DFT results

MnCuZnAl (F-43m, cubic) was studied in r2SCAN meta-GGA, where its site magnetic moment (max.) equals 3.74 Bohr magnetons, its volume magnetization μ_0M equals 0.82 T, its absolute spin polarisation at the Fermi level equals 30 % and its energy advantage of parallel spin alignment over the best alternative arrangement equals 124.1 meV per magnetic atom.

Within r²SCAN+U, CrTaSiO6 (P42nm) is found to have a site magnetic moment (max.) of 2.41 Bohr magnetons, a volume magnetization μ_0M of 0.00 T and an energy advantage of parallel spin alignment over the best alternative arrangement of -3 meV per magnetic atom.

Within r²SCAN+U, Lu2Mn13O16 (C2/m, monoclinic) is found to have a site magnetic moment (max.) of 4.25 Bohr magnetons, a volume magnetization μ_0M of 0.16 T and an energy advantage of parallel spin alignment over the best alternative arrangement of -58 meV per magnetic atom.

Cs9Cr2P4H5 (I4/mmm, tetragonal) was studied in r²SCAN+rVV10, where its site magnetic moment (max.) equals 1.94 Bohr magnetons, its volume magnetization μ_0M equals 0.00 T and its energy advantage of parallel spin alignment over the best alternative arrangement equals -180 meV per magnetic atom.

Within r2SCAN meta-GGA, KLa2MnS5 (I4/mcm, tetragonal) is found to have a site magnetic moment (max.) of 3.58 Bohr magnetons, a volume magnetization μ_0M of 0.21 T, an absolute spin polarisation at the Fermi level of 100 % and an energy advantage of parallel spin alignment over the best alternative arrangement of 13 meV per magnetic atom.

Within r²SCAN+rVV10, BaPtBi (P63/mmc, hexagonal) (remark: the magnetic order is undecided) is found to have a site magnetic moment (max.) of 0.09 Bohr magnetons, a volume magnetization μ_0M of 0.03 T, an absolute spin polarisation at the Fermi level of 48 % and an energy advantage of parallel spin alignment over the best alternative arrangement of 4 meV per magnetic atom.

ThRuTe (P4/nmm, tetragonal) was studied in r²SCAN+rVV10 (remark: the magnetic order is undecided), where its site magnetic moment (max.) equals 0.91 Bohr magnetons, its volume magnetization μ_0M equals 0.13 T, its absolute spin polarisation at the Fermi level equals 44 % and its energy advantage of parallel spin alignment over the best alternative arrangement equals 0.0 meV per magnetic atom.

KCrF4 (Cmc21, orthorhombic) was studied in DFT (PBE), where its site magnetic moment (max.) equals 2.29 Bohr magnetons, its volume magnetization μ_0M equals 0.00 T and its energy advantage of parallel spin alignment over the best alternative arrangement equals -26 meV per magnetic atom.

Within DFT (PBEsol), La4Mn3O12 (I4/m, tetragonal) is found to have a site magnetic moment (max.) of 2.18 Bohr magnetons, a volume magnetization μ_0M of 0.16 T and an energy advantage of parallel spin alignment over the best alternative arrangement of -32 meV per magnetic atom.

Within r2SCAN meta-GGA, TiPtAl2 (Cmcm) is found to have a site magnetic moment (max.) of 0.55 Bohr magnetons, a volume magnetization μ_0M of 0.00 T, an absolute spin polarisation at the Fermi level of 0.0 % and an energy advantage of parallel spin alignment over the best alternative arrangement of -10 meV per magnetic atom.

Within r2SCAN meta-GGA, Ni2CoAlSe4 (P1, triclinic) is found to have a site magnetic moment (max.) of 2.22 Bohr magnetons, a volume magnetization μ_0M of 0.00 T, an absolute spin polarisation at the Fermi level of 100 % and an energy advantage of parallel spin alignment over the best alternative arrangement of -62.1 meV per magnetic atom.

Within r²SCAN+U, ZnCo3Fe8O16 (Pm, monoclinic) is found to have a site magnetic moment (max.) of 3.97 Bohr magnetons, a volume magnetization μ_0M of 0.35 T and an energy advantage of parallel spin alignment over the best alternative arrangement of -151 meV per magnetic atom.

Experiment gives Mn2CoGa (F-43m) a saturation moment per atom of 0.5125 μB (polycrystal, 5 K, SQUID VSM magnetisation). Within r2SCAN meta-GGA, Mn2CoGa (R-3m, rhombohedral) is found to have a site magnetic moment (max.) of 3.49 Bohr magnetons, a volume magnetization μ_0M of 0.00 T, an absolute spin polarisation at the Fermi level of 0.0 % and an energy advantage of parallel spin alignment over the best alternative arrangement of -100 meV per magnetic atom.

Ba3Yb2O5Te (P4/mmm, tetragonal) was studied in r2SCAN meta-GGA, where its site magnetic moment (max.) equals 0.91 Bohr magnetons, its volume magnetization μ_0M equals 0.00 T and its energy advantage of parallel spin alignment over the best alternative arrangement equals -1 meV per magnetic atom.

In experiments on Sr2YRuO6 (P21/c), the ordered moment is 1.85 μB (powder, for Ru, 4.2 K, neutron diffraction). Sr2YRuO6 (P1, triclinic) was studied in r2SCAN meta-GGA, where its site magnetic moment (max.) equals 1.55 Bohr magnetons, its volume magnetization μ_0M equals 0.00 T and its energy advantage of parallel spin alignment over the best alternative arrangement equals -18 meV per magnetic atom.

Within DFT (PBE), Lu2PuB2 (P-6m2) is found to have a site magnetic moment (max.) of 5.17 Bohr magnetons, a volume magnetization μ_0M of 0.00 T, an absolute spin polarisation at the Fermi level of 0.0 % and an energy advantage of parallel spin alignment over the best alternative arrangement of -56 meV per magnetic atom.